Measurements on unstrained CuInTe2 (I-42d) find a volume of 29.33 Å³/atom (diffraction). orthorhombic copper indium telluride (CuInTe2) [Pmn2_1, #31] ((001) biaxial strain, ε = -1.5%) was studied in HSE06, where its volume equals 30.3 Å³ per atom.